Computed values

Crystal & Symmetry & Case & Theory & Remark & Result & experiment \\
\hline
body-centered cubic K & - & -2% [110] uniaxial strain & PBE & - & average DOS within approximately ±0.2 eV of the Fermi level 0.740 states/eV per atom; avg. Fermi velocity v$_{F}$ 8.325 10⁵ m/s & - \\
TiCoAg$_{2}$ & P4mm & fixed TiCoCu$_{2}$ cell & PW91 & - & average DOS within approximately ±0.2 eV of the Fermi level 0.503 states/eV per atom; avg. Fermi velocity v$_{F}$ 3.441 10⁵ m/s & - \\
AlCo2 & Fd-3m & - & PBE & - & average DOS within approximately ±0.2 eV of the Fermi level 1.236 states/eV per atom; degree of spin polarisation around E$_{F}$ -54.17 %; largest local magnetic moment (spin contribution) 1.244 μ_B & - \\
NbSe$_{2}$ & - & isolated sheet, two monolayers in the same orientation, selenium above selenium & PBE+D3(BJ) & - & average DOS within approximately ±0.2 eV of the Fermi level 0.889 states/eV per atom; bilayer binding energy 0.398 J/m² & - \\
TiWRuAl & F$\bar{4}$3m & - & AM05 & - & average DOS within approximately ±0.2 eV of the Fermi level 1.246 states/eV per atom; avg. Fermi velocity v$_{F}$ 2.929 10⁵ m/s & - \\
TiTaAl2 & P4/mmm & - & LDA & - & average DOS within approximately ±0.2 eV of the Fermi level 0.649 states/eV per atom; avg. Fermi velocity v$_{F}$ 4.203 10⁵ m/s & - \\
hexagonal WC & P-6m2 & +1% biaxial strain in the (0001) plane & PBEsol & - & average DOS within approximately ±0.2 eV of the Fermi level 0.154 states/eV per atom; avg. Fermi velocity v$_{F}$ 5.246 10⁵ m/s; direction-averaged Drude plasma frequency 3.330 eV; Drude plasma frequency for light polarized in the basal plane 3.464 eV; c-axis Drude plasma frequency 3.045 eV; ρ × λ (directional average) 24.24 10⁻¹⁶ Ω m² & - \\
AgAl$_{3}$ & R$\bar{3}$m & - & LDA & - & average DOS within approximately ±0.2 eV of the Fermi level 0.333 states/eV per atom; avg. Fermi velocity v$_{F}$ 11.12 10⁵ m/s & - \\
TaSnS$_{2}$Se$_{2}$ & Pm & isolated sheet, 1 monolayer & rev-vdW-DF2 & - & average DOS within approximately ±0.2 eV of the Fermi level 0.393 states/eV per atom & - \\
face-centered cubic Ti & - & external pressure of 12 GPa & LDA & - & average DOS within approximately ±0.2 eV of the Fermi level 1.484 states/eV per atom; avg. Fermi velocity v$_{F}$ 4.030 10⁵ m/s; direction-averaged Drude plasma frequency 6.750 eV; ρ × λ (directional average) 4.699 10⁻¹⁶ Ω m² & Ti (P63/mmc) at ambient pressure: plasma energy = 2.52 eV (Drude fit by eye to infrared optical constants) \\
TiWRuC & P$\bar{6}$m2 & - & PBEsol & - & average DOS within approximately ±0.2 eV of the Fermi level 0.524 states/eV per atom; G$_{Hill}$ 110.3 GPa; Hill-averaged Young's modulus 292.2 GPa; elastic modulus C$_{11}$ 460.9 GPa; elastic modulus C$_{12}$ 183.6 GPa; elastic modulus C$_{13}$ 174.1 GPa & - \\
YS & Fm-3m & on the lattice of YSe & PBEsol & - & average DOS within approximately ±0.2 eV of the Fermi level 0.517 states/eV per atom; avg. Fermi velocity v$_{F}$ 7.819 10⁵ m/s; G$_{Hill}$ 32.34 GPa; Hill-averaged Young's modulus 81.73 GPa; elastic modulus C$_{11}$ 138.7 GPa; elastic modulus C$_{12}$ 17.07 GPa & unstrained YS (Fm-3m): Young's modulus = 125.5 GPa (single crystal, isotropic average of ultrasonic single-crystal elastic constants), C11 = 250 GPa, C12 = 20 GPa; unstrained YS (NaCl type, Fm-3m): shear modulus = 48.88 GPa (polycrystal) \\
Sc$_{2}$AuGaGe$_{2}$ & Pmm2 & - & PBE & - & average DOS within approximately ±0.2 eV of the Fermi level 0.453 states/eV per atom & - \\
Hf$_{2}$CP & R$\bar{3}$m & - & PBE & - & average DOS within approximately ±0.2 eV of the Fermi level 0.289 states/eV per atom; avg. Fermi velocity v$_{F}$ 7.094 10⁵ m/s & - \\
Co$_{2}$P & Fm$\bar{3}$m & fixed Ir$_{2}$P cell & PBEsol & doubtful & average DOS within approximately ±0.2 eV of the Fermi level 0.798 states/eV per atom & - \\
HfNbN & P4/nmm & - & r²SCAN & - & average DOS within approximately ±0.2 eV of the Fermi level 0.446 states/eV per atom; G$_{Hill}$ 119.9 GPa; Hill-averaged Young's modulus 304.4 GPa; elastic modulus C$_{11}$ 357.0 GPa; elastic modulus C$_{12}$ 128.1 GPa; elastic modulus C$_{13}$ 153.5 GPa & - \\
fluorite-type AuGa$_{2}$ & - & - & PBEsol & - & average DOS within approximately ±0.2 eV of the Fermi level 0.308 states/eV per atom; avg. Fermi velocity v$_{F}$ 11.17 10⁵ m/s; direction-averaged Drude plasma frequency 7.638 eV; ρ × λ (directional average) 10.24 10⁻¹⁶ Ω m² & - \\
Nb & Im-3m & - & LDA & - & average DOS within approximately ±0.2 eV of the Fermi level 1.467 states/eV per atom; avg. Fermi velocity v$_{F}$ 5.775 10⁵ m/s; direction-averaged Drude plasma frequency 9.523 eV; ρ × λ (directional average) 3.813 10⁻¹⁶ Ω m² & plasma energy = 7.21 eV (from infrared Drude fit, optical), product of resistivity and mean free path = 3.7 10⁻¹⁶ Ω m² (the empirical constant of Goodman and Kuhn) \\
VSSe & - & isolated sheet, parallel-stacked bilayer, Se on top of S & revPBE & - & average DOS within approximately ±0.2 eV of the Fermi level 0.493 states/eV per atom; degree of spin polarisation around E$_{F}$ -2.26 %; largest local magnetic moment (spin contribution) 0.765 μ_B & - \\
B2 CoAl & Pm-3m & +2.25% biaxial strain in the (111) plane, other dimensions held & LDA & - & average DOS within approximately ±0.2 eV of the Fermi level 0.475 states/eV per atom; avg. Fermi velocity v$_{F}$ 3.063 10⁵ m/s; energy relative to the unstrained structure 16.85 meV/atom; avg. in-plane stress (+ = tension) 10.49 GPa & - \\
rock-salt ZrN & Fm-3m & +2.4% biaxial strain in the (001) plane & PBE & - & average DOS within approximately ±0.2 eV of the Fermi level 0.348 states/eV per atom; avg. Fermi velocity v$_{F}$ 9.679 10⁵ m/s; direction-averaged Drude plasma frequency 8.426 eV; Drude plasma frequency for light polarized in the basal plane 8.301 eV; c-axis Drude plasma frequency 8.671 eV; ρ × λ (directional average) 6.963 10⁻¹⁶ Ω m² & ZrN (Fm-3m): plasma energy = 7.35 eV (film, 295 K, Drude-Lorentz fit to published optical spectra), plasma energy = 7.66 eV (film, 295 K, Drude-Lorentz fit to published optical spectra), plasma energy = 8.08 eV (film, Drude-Lorentz fit to a published dielectric function) \\
TiWAl$_{6}$ & Cmmm & - & PW91 & - & average DOS within approximately ±0.2 eV of the Fermi level 0.241 states/eV per atom & - \\
YZnPb & F$\bar{4}$3m & fixed YAuPb cell & PBEsol & - & average DOS within approximately ±0.2 eV of the Fermi level 0.618 states/eV per atom; avg. Fermi velocity v$_{F}$ 5.515 10⁵ m/s & - \\
LaN$_{2}$ & Fm$\bar{3}$m & - & PBE & - & average DOS within approximately ±0.2 eV of the Fermi level 1.441 states/eV per atom; avg. Fermi velocity v$_{F}$ 3.000 10⁵ m/s & - \\
Ta$_{2}$IrCu & I4/mmm & - & r²SCAN & - & average DOS within approximately ±0.2 eV of the Fermi level 0.719 states/eV per atom; avg. Fermi velocity v$_{F}$ 4.573 10⁵ m/s; G$_{Hill}$ 70.07 GPa; Hill-averaged Young's modulus 191.6 GPa; elastic modulus C$_{11}$ 272.7 GPa; elastic modulus C$_{12}$ 235.6 GPa & - \\
Zr$_{2}$RuN & P6$_{3}$/mmc & - & AM05 & - & average DOS within approximately ±0.2 eV of the Fermi level 0.408 states/eV per atom & - \\
Ir & - & ε = +3.6% along [001], all other strain components zero & r²SCAN & - & average DOS within approximately ±0.2 eV of the Fermi level 0.931 states/eV per atom; avg. Fermi velocity v$_{F}$ 7.826 10⁵ m/s; direction-averaged Drude plasma frequency 10.37 eV; Drude plasma frequency for light polarized in the basal plane 10.30 eV; c-axis Drude plasma frequency 10.50 eV; ρ × λ (directional average) 3.834 10⁻¹⁶ Ω m² & Ir (Fm-3m): product of resistivity and mean free path = 3.8 10⁻¹⁶ Ω m² (film, 295 K, by Fuchs' model, Fuchs-Sondheimer fit of resistivity against thickness) \\
WSiC$_{2}$ & P3m1 & - & revTPSS & - & average DOS within approximately ±0.2 eV of the Fermi level 0.263 states/eV per atom; avg. Fermi velocity v$_{F}$ 4.680 10⁵ m/s & - \\
PtBi & P6$_{3}$/mmc & fixed PtSn cell & r²SCAN & - & average DOS within approximately ±0.2 eV of the Fermi level 0.404 states/eV per atom & - \\
LaRu2 & Fd-3m & on the lattice of LaAl2 & SCAN & - & average DOS within approximately ±0.2 eV of the Fermi level 1.396 states/eV per atom & - \\
B2 ZrRu & - & - & PBE & - & average DOS within approximately ±0.2 eV of the Fermi level 0.315 states/eV per atom; avg. Fermi velocity v$_{F}$ 6.584 10⁵ m/s; direction-averaged Drude plasma frequency 4.689 eV; ρ × λ (directional average) 17.10 10⁻¹⁶ Ω m² & - \\
Au2CuIn & P3m1 & on the lattice of Au2AgIn & PBE & doubtful & average DOS within approximately ±0.2 eV of the Fermi level 0.272 states/eV per atom & - \\